Ti5PdPt4 (P4/mmm) / r2SCAN / energy above hull 22 meV/atom / cohesive energy 5.93 eV/atom / states at Fermi level 0.62 per eV per atom / unenhanced Sommerfeld coefficient 14.5 mJ/(mol K²) / density 12.15 g/cm³ / formation energy with spin-orbit coupling -0.895 eV/atom
TaFeLaCaO$_6$ (Pc) / r2SCAN+U / isochoric heat capacity (50 K) 34 J/(mol K) / isochoric heat capacity (100 K) 92 J/(mol K) / isochoric heat capacity (200 K) 167 J/(mol K) / isochoric heat capacity (298 K) 202 J/(mol K) / isochoric heat capacity (600 K) 235 J/(mol K) / isochoric heat capacity (1000 K) 244 J/(mol K)
glassy Ge$_{28}$Si$_{20}$Te$_{30}$Se$_{22}$ (at.%) / r2SCAN+rVV10 (remark: a learned potential made the glass) / vibrational entropy at 300 K 4.69 k_B per atom / zero-point energy 30.8 meV/atom
CsUO$_{11}$N$_3$ (R$\bar{3}$c) / r2SCAN / isochoric heat capacity (50 K) 101 J/(mol K) / isochoric heat capacity (100 K) 166 J/(mol K) / isochoric heat capacity (200 K) 222 J/(mol K) / isochoric heat capacity (298 K) 261 J/(mol K) / isochoric heat capacity (600 K) 334 J/(mol K) / isochoric heat capacity (1000 K) 370 J/(mol K)
WNbGaO$_6$ (P$\bar{1}$) / PET-MAD, harmonic, on a structure that the potential relaxed and DFT didn't / ratio of the lowest phonon gap's upper edge to its lower (1 if there is no gap) by a learned potential 1.06 / zero-point energy by a learned potential 70.1 meV per atom / vibrational entropy at 298 K by a learned potential 160.2 J/(mol K)
Ag$_2$MgLa (Fm$\bar{3}$m) / r2SCAN / energy above hull 24 meV/atom / cohesive energy 3.10 eV/atom / states at Fermi level 1.10 per eV per atom / unenhanced Sommerfeld coefficient 10.32 mJ/(mol K²) / density 6.65 g/cm³
In$_6$PtSr (P4/mmm) / r2SCAN / energy above hull 5 meV/atom / cohesive energy 3.21 eV/atom / states at Fermi level 0.31 per eV per atom / unenhanced Sommerfeld coefficient 5.84 mJ/(mol K²) / density 7.79 g/cm³ / formation energy with spin-orbit coupling -0.475 eV/atom
Ca2AgMnCl8 (P2/m) / r2SCAN+U+rVV10 / energy above hull 52 meV/atom / states at Fermi level 0.38 per eV per atom / unenhanced Sommerfeld coefficient 10.9 mJ/(mol K²) / density 2.93 g/cm³
Mn$_3$Si (P6$_3$/mmc), with the lattice vectors of Mn$_3$Ge / PBEsol+DMFT / electronic heat capacity coefficient γ 68.80 mJ/(mol K²); vs experiment: Mn3Si (Fm-3m): Sommerfeld coefficient = 68.8 mJ/(mol K²) (roughly, at low temperatures, from the heat capacity, on a polycrystal)
Sn$_2$HfGeO$_8$ (P2/m) / PBEsol / lowest optical phonon at the zone centre (negative if imaginary) 96.71 cm⁻¹ / mean electronic relative permittivity 4.607 / mean linear thermal expansion coefficient at 300 K 3.795 10⁻⁶/K / mean Grüneisen parameter at 300 K 0.874 / heat capacity at constant pressure at 300 K 225.2 J/(mol K) / entropy at 298.15 K 222.2 J/(mol K)
VZn$_2$O$_4$ (P4$_1$22) / harmonic phonons (r2SCAN, with PBEsol+U's Born charges) / ratio of the lowest phonon gap's upper edge to its lower (1 if there is no gap) by r2SCAN 1 / zero-point energy by r2SCAN 62.8 meV per atom / vibrational entropy at 298 K by r2SCAN 141.4 J/(mol K) / harmonic heat capacity at 298 K by r2SCAN 137.2 J/(mol K) / harmonic heat capacity per volume at 298 K by r2SCAN 3.079 MJ/(m³·K)
Mg$_{17}$Eu$_2$ (P6$_3$/mmc) / r2SCAN / energy above hull 0.0 meV/atom / cohesive energy 1.82 eV/atom / states at Fermi level 0.46 per eV per atom / unenhanced Sommerfeld coefficient 20.7 mJ/(mol K²) / density 2.49 g/cm³
BaCaCuO3 (C2/m) / r2SCAN / isochoric heat capacity (50 K) 23.4 J/(mol K) / isochoric heat capacity (100 K) 63.6 J/(mol K) / isochoric heat capacity (200 K) 109.8 J/(mol K) / isochoric heat capacity (298 K) 128.4 J/(mol K) / isochoric heat capacity (600 K) 144.0 J/(mol K) / isochoric heat capacity (1000 K) 147.6 J/(mol K)
Li3LaY2Se6 (C2/m) / r2SCAN / isochoric heat capacity (50 K) 106 J/(mol K) / isochoric heat capacity (100 K) 214 J/(mol K) / isochoric heat capacity (200 K) 272 J/(mol K) / isochoric heat capacity (298 K) 287 J/(mol K) / isochoric heat capacity (600 K) 296 J/(mol K) / isochoric heat capacity (1000 K) 298 J/(mol K)
modderite (CoAs) / r2SCAN / energy above hull 17 meV/atom / cohesive energy 3.99 eV/atom / states at Fermi level 0.35 per eV per atom / unenhanced Sommerfeld coefficient 1.66 mJ/(mol K²) / density 8.42 g/cm³; vs experiment: Sommerfeld coefficient = 6.84 mJ/(mol K²) (from 4.5 to 7 K, from the heat capacity, on a single crystal), density = 8.22 g/cm³ (300 K)
Cu5Si (Cmmm) / r2SCAN / isochoric heat capacity (50 K) 34.2 J/(mol K) / isochoric heat capacity (100 K) 89.4 J/(mol K) / isochoric heat capacity (200 K) 129.0 J/(mol K) / isochoric heat capacity (298 K) 139.8 J/(mol K) / isochoric heat capacity (600 K) 147.0 J/(mol K) / isochoric heat capacity (1000 K) 148.8 J/(mol K)